First-principles data

With DFT-r2SCAN, we obtain for CsMg6Hf11Cd3ZnB30 [P31m, trigonal] a formation energy of -0.68 eV per atom.

With DFT-r2SCAN, we obtain for Ca2Rh3IrGe4 [P-4m2] an absorption cross section per particle volume (C_abs/V) for a small sphere immersed in water, 400 to 700 nm of 18 μm²/μm³ and an absorption cross section per particle volume (C_abs/V) for a small sphere immersed in water, 700 to 1350 nm of 6.6 μm²/μm³.

Calculations on Ti3Ir3Al2 [R3m] with r²SCAN+DMFT at 600 K with a fixed double counting yield a minimum of the magnetic-ion character at the VBM and at the CBM (DMFT, 0 if gapless or if the gap is set by a wide band) of 0.00 %.

Calculations on neodymium on the calcium site in Ca4MgSi2N6 [Fddd, orthorhombic] (16g site at (0.12, 0.12, 0.29), under growth conditions most favorable to the defect) with r²SCAN with HSE06 band edges (remark: further charges may be stable) yield a defect formation energy at the valence band maximum (q = +1) of -1.71 eV, a defect formation energy at the valence band maximum (q = -1) of 5.22 eV, a defect formation energy at the valence band maximum (q = -2) of 8.91 eV and a defect formation energy at the valence band maximum (q = -3) of 12.94 eV.

Calculations on wurtzite gallium mononitride with DFT-PBEsol yield an arithmetic mean of the Voigt and Reuss shear moduli of 107.9 GPa, an E_VRH of 271.8 GPa, a maximum zone-centre vibrational frequency of the computational cell of 677.5 cm⁻¹, a ν_VRH of 0.260, an aggregate compressional wave velocity VP of 7.369 km s⁻¹ and a transverse sound velocity vt of the polycrystalline aggregate of 4.199 km s⁻¹. Experiment gives GaN (P63mc) a shear modulus of 121 GPa (wurtzite, single crystal, indentation), a Young's modulus of 294 GPa, a Poisson's ratio of 0.255 (isotropic average of measured elastic constants), a longitudinal speed of sound of 8 km/s (wurtzite) and a transverse speed of sound of 4.444 km/s (single crystal, average of measured single-crystal elastic constants).

With DFT-r2SCAN, we obtain for Cd2SnS3 [P-3m1, trigonal] a ρ of 5.594 g cm⁻³, a mean NN distance of 2.771 Å, a cell parameter a of 3.954 Å, a c lattice constant of 9.641 Å and an average S-site bond length (6 nearest neighbors) of 2.793 Å.

Calculations on a dilute Bi solute in AlTiN2 [P4/mmm] with DFT-r2SCAN (remark: it replaces Al; with a chemical potential of -2.23 eV for the replaced atom) yield an enthalpy of solution from the pure element of 5.64 eV.

With PET-MAD-S 1.6 (machine-learned potential), we obtain for BaSr2Cu3As3 [R32, rhombohedral] a formation energy of -0.91 eV per atom.

Calculations on La3Al4Si2 [C2/m, monoclinic] with DFT-r2SCAN yield an ε2^inter(3 eV) of 15 and an ε2^inter(5 eV) of 8.6.

Calculations on FeSn (iron monostannide) [C2/m, monoclinic] with DFT-r2SCAN yield a density of states at the Fermi level with spin-orbit coupling of 0.50 per eV per atom.

With DFT-r2SCAN, we obtain for CuAg7Zn4 [P-1] an occupation n_3d per Cu atom of 9.8, a copper 3d band centre (filled states only, Fermi level at zero) of -2.75 eV, an occupation n_4d per Ag atom of 9.9, a silver 4d band centre (filled states only, Fermi level at zero) of -5.13 eV, an occupation n_3d per Zn atom of 10 and a zinc 3d band centre (filled states only, Fermi level at zero) of -7.74 eV.

With DFT-r2SCAN, we obtain for MgNiAl4 [Pmma, orthorhombic] a bulk elastic modulus of 93 GPa.

Calculations on SrCl2F2 [C2/m] with DFT-r2SCAN yield a r2SCAN band gap without spin-orbit coupling of 3.25 eV.

With DFT-HSE06, we obtain for selenium on the arsenic site in MgAs4 [P4_12_12, tetragonal] (8b site (0.02, 0.9, 0.13)) an E(+/0) - E_VBM of 1.10 eV, an E_CBM - E(+/0) of 0.37 eV, an E(0/-) - E_VBM of 1.43 eV and an E_CBM - E(0/-) of 0.04 eV.

With r²SCAN+rVV10 with HSE06 band edges, we obtain for a vacancy on the silicon sublattice in Ag2CdSiSe4 [I-42m, tetragonal] (defect formation energy minimized over growth conditions) a defect formation energy at the valence band maximum (q = -4) of 7.55 eV.

With DFT-r2SCAN, we obtain for the (0001) KTiIO6 surface [P312, trigonal] a surface energy σ of 0.36 J m⁻².